DFT results

Calculations on C2H10F10N2Np2 (space group C2/c) with r2SCAN+rVV10 yield an elastic modulus c46 of 4.8 GPa.

When InF3 (R-3c) is measured, the volume is 15.19 Å³/atom (diffraction). Calculations on InF3 (space group R-3c) with r2SCAN+D4 yield a V/N of 14 Å3/atom.